CuMg2InSe4 in I-42m (temperature: 300) was studied in Boltzmann equation in r2SCAN+rVV10, where its isotropic average of the lattice thermal conductivity tensor at 300 K (Boltzmann transport, r2SCAN meta-GGA) equals 6.58 W/m·K, its minimum over directions of the lattice thermal conductivity κl at 300 K from r2SCAN Boltzmann transport equals 5.77 W/m·K, its ratio of κL in the most conductive direction to that in the least conductive at 300 K (Boltzmann transport, r²SCAN) equals 1.21, its mean phonon Γ/ω at 300 K (r2SCAN BTE) equals 1.36 % and its off-diagonal fraction κOD/κL at 300 K (BTE, r2SCAN) equals 1.86 %.
Within r2SCAN with HSE06 band edges, Fe_V in gurimite (barium orthovanadate) (remark: further charges may be stable) is found to have a ZPL position for hole capture by a center of charge -1 of 2.90 eV, a lattice reorganization energy λ (h⁺ capture, initial q = -1) of 1.09 eV, a mean phonon energy ħω for hole capture at q = -1 of 64 meV, a Huang–Rhys factor S (lower bound, hole capture, q = -1) of 16.9, a classical barrier for nonradiative hole capture in charge state -1 of 0.75 eV and a peak photon energy emitted if hole capture by the -1 charge state is radiative of 1.81 eV.
Experimentally, La3Te4 (I-43d) has a volume of 31.88 Å³/atom (diffraction). Th3P4-type La3Te4 was studied in PBE, where its mean atomic volume equals 32 Å³ per atom.
Electron carriers in low-temperature germanium disulfide in Fdd2 was studied in HSE06 + spin-orbit coupling, where its maximum PF/τ at 300 K equals 9.9 ×10¹⁰ W/(m K² s), its maximum PF/τ at 600 K equals 23 ×10¹⁰ W/(m K² s) and its maximum PF/τ at 900 K equals 35 ×10¹⁰ W/(m K² s).
Within r2SCAN+U, ZnMn2(PO4)2 in C2/c is found to have a Bader partial charge averaged over Zn sites of 1.45 e, a Bader partial charge averaged over Mn sites of 1.58 e, a Bader partial charge averaged over P sites of 3.87 e and a Bader partial charge averaged over O sites of -1.54 e.
Within r2SCAN, HfCo2SiB in I4mm is found to have a mean atomic volume of 12 Å³ per atom.
Within r2SCAN, La6PtO12 in R-3 is found to have an in-plane (ab) electron effective mass of 6.0 m0 and an effective mass of electrons along the crystallographic c axis of 4.5 m0.
Within HSE06, Os_Si in a-Si–N–O (36.4 at.% Si, 18.2 at.% N and 45.5 at.% O) (mean over sites) (remark: this method missed its lab check in oxides; a learned potential made the glass; HSE06 spreads holes too much in silica) is found to have a vertical level position in the gap measured from EV, charge change +2 to +1 of 0.93 eV, a vertical charge transition level below the CBM, charge +2 to +1 of 4.66 eV, a vertical level position in the gap measured from EV, charge change +1 to 0 of 2.45 eV, a vertical charge transition level below the CBM, charge +1 to 0 of 3.01 eV, a vertical level position in the gap measured from EV, charge change 0 to +1 of 0.42 eV and a vertical charge transition level below the CBM, charge 0 to +1 of 5.03 eV.
Within r2SCAN, Ag4Zn in I4/m is found to have a Fermi-level DOS projected onto Ag 4d orbitals (per eV per Ag atom) of 0.038 and a Fermi-level DOS projected onto Zn 3d orbitals (per eV per Zn atom) of 0.005.
Within r2SCAN, the (001) surface of Ho4Ni3Zn in Pmm2 is found to have a ΔE_ads of undissociated NH3 at the r²SCAN level of -0.82 eV.
Cs2PtP2 in Cmcm was studied in r2SCAN+rVV10, where its effective mass of holes in the c direction equals 0.26 m0, its hole effective mass along [100] equals 12 m0 and its mh* (∥ b) equals 25 m0.
Within r2SCAN, Nb3AuGa in P2_13 is found to have a density of states at the Fermi energy including spin-orbit interaction of 0.41 per eV per atom.
Within r2SCAN+rVV10, C10H10CuN4O6 in P2_1/c is found to have a number of electrons in occupied 3d states per Cu atom of 9.2, an occupied Cu 3d band center relative to the valence band maximum of -2.14 eV, a number of electrons in occupied 2p states per C atom of 2.3, an occupied C 2p band center relative to the valence band maximum of -5.76 eV, a number of electrons in occupied 2p states per O atom of 4.8 and an occupied O 2p band center relative to the valence band maximum of -4.08 eV.
Within r2SCAN, YPd3 in P6_3/mmc is found to have a ρ × λ (worst axis) of 26.2 ×10⁻¹⁶ Ω m².
Within r2SCAN with HSE06 band edges, Sr_W in SrWON2 in P1 (site 1a at 0.64 0.62 0.11) (remark: further charges may be stable) is found to have a zero-phonon line for electron capture in charge state 0 of 0.86 eV, a Franck–Condon shift for electron capture at charge 0 of 0.56 eV, an average phonon energy ⟨ħω⟩ for electron trapping at a defect of charge 0 of 98 meV and a classical barrier for nonradiative electron capture in the 0 charge state of 0.04 eV.
Au2AgZn in P4/mmm (at 8 GPa) was studied in HISS, where its DOS near EF (about ±0.2 eV) equals 0.233 states/eV per atom and its Fermi velocity averaged over the Fermi surface equals 11.76 10⁵ m/s.
Cu11Cd6Sn5RuSiTe18Se6 in P1 was studied in r2SCAN+rVV10, where its theoretical density equals 6.00 g/cm³, its energy relative to the most stable decomposition products equals 89 meV/atom, its cohesive energy per atom equals 3.23 eV per atom and its DOS at the Fermi level equals 0.00 per eV per atom.
Within r2SCAN, RhIrZn2 in Cm is found to have an ε1 at 633 nm of -0.05 and an imaginary part of the dielectric function at 633 nm of 27.
La3AlSe2 in Immm was studied in r2SCAN+rVV10, where its modulus of rigidity (G) equals 33.6 GPa, its Young's modulus equals 85.3 GPa, its negative ratio of transverse to axial strain equals 0.27, its theoretical density equals 5.61 g/cm³, its bulk modulus of elasticity equals 61.4 GPa and its elastic anisotropy (universal index) equals 2.0.
Within r2SCAN, Y2ZnAl in P4/mmm is found to have a modulus of rigidity (G) of 43.7 GPa, a Young's modulus of 108 GPa, a negative ratio of transverse to axial strain of 0.23, a theoretical density of 4.87 g/cm³, a bulk modulus of elasticity of 66.4 GPa and an elastic anisotropy (universal index) of 1.2.
Within r2SCAN with HSE06 band edges, O on F's site in K5Y2Si4O13F in P21/m (remark: further charges may be stable) is found to have an emission linewidth at 300 K for electron capture by the 0 charge state of 0.72 eV.
ZrSn2S3Se3 in P3m1 (+1.5% uniaxial strain along [11-20], other dimensions held) was studied in SCAN+rVV10, where its elastic strain energy equals 1.722 meV/atom and its uniaxial stress (tension positive) equals 1.750 GPa.
Within r2SCAN, Sr2PtAu3Ga4 in P-4m2 is found to have an unscreened free-electron (Drude) plasma energy of 5.08 eV, a lowest of the three principal unscreened plasma energies of 3.41 eV, an energy of the lowest-lying plasmon of 12.05 eV, a Q_LSP (−ε′/ε″) at 633 nm of 0.81, a percentage of solar radiation absorbed by an opaque slab of 30 % and a T_lum (film thickness 10 nm) of 29 %.
Within r2SCAN, NaCa2SbO in P4/mmm is found to have an absolute value of the nuclear quadrupole coupling constant of calcium of 5.05 MHz, a highest Ca NQR frequency of 1.08 MHz, a principal component of the electric field gradient at the antimony site of 3.83 ×10²¹ V/m², an EFG asymmetry parameter η at the Sb site of 0.00, an absolute value of the nuclear quadrupole coupling constant of antimony of 50.2 MHz and a highest Sb NQR frequency of 15.1 MHz.
Within r2SCAN+U, K2U(BO3)2 in R-3m is found to have a ΔE_hull of 19 meV/atom and a theoretical density of 4.60 g/cm³.
TaMo8 in I4/mmm (at 3 GPa) was studied in WC, where its DOS near EF (about ±0.2 eV) equals 0.528 states/eV per atom.
Within r2SCAN+U+rVV10, Ca2MnBr6 in C2/m is found to have a ΔE_hull of 13 meV/atom and a theoretical density of 3.72 g/cm³.
Ta2PtSe4S2 in C2/m was studied in r2SCAN+rVV10, where its imaginary part of the dielectric constant due to interband transitions at 3 eV equals 9.0 and its imaginary part of the dielectric constant due to interband transitions at 5 eV equals 10.
F_O in KBOF2 in P2_1/c (site 4e at 0.2 0.14 0.3) was studied in r2SCAN with HSE06 band edges, where its (+/−) defect level above the top of the valence band equals 5.76 eV and its (+/−) defect level below the bottom of the conduction band equals 2.35 eV.
Within r2SCAN, CdGaPS in R3m (at 300 K) is found to have a lattice thermal conductivity of 19 W/m·K, a κ_lat without phonon-isotope scattering of 20 W/m·K, a lattice thermal conductivity at a grain size of 100 nm of 8.3 W/m·K, a thermal diffusivity α (lattice only) of 11 mm²/s, a volumetric specific heat at constant volume of 1.66 MJ/(m³ K) and an anharmonic linewidth/frequency (heat-capacity-weighted, %) of 0.74.
Al2PAs in R-3m (+2.4% biaxial strain in the (0001) plane, other dimensions held) was studied in PET-OMat-S (machine-learned potential), where its minimum optical phonon frequency ω_min at the Γ point (imaginary modes negative) equals 46.39 1/cm.
C5H4O2N2 in P2_1 was studied in r2SCAN+rVV10 shifted to the HSE06 gap, where its refractive index at 589 nm for light polarized at 28° to a equals 1.48, its principal refractive index at 589 nm (axis inclined 24° to c) equals 1.93 and its refractive index along the b axis at 589 nm equals 1.94.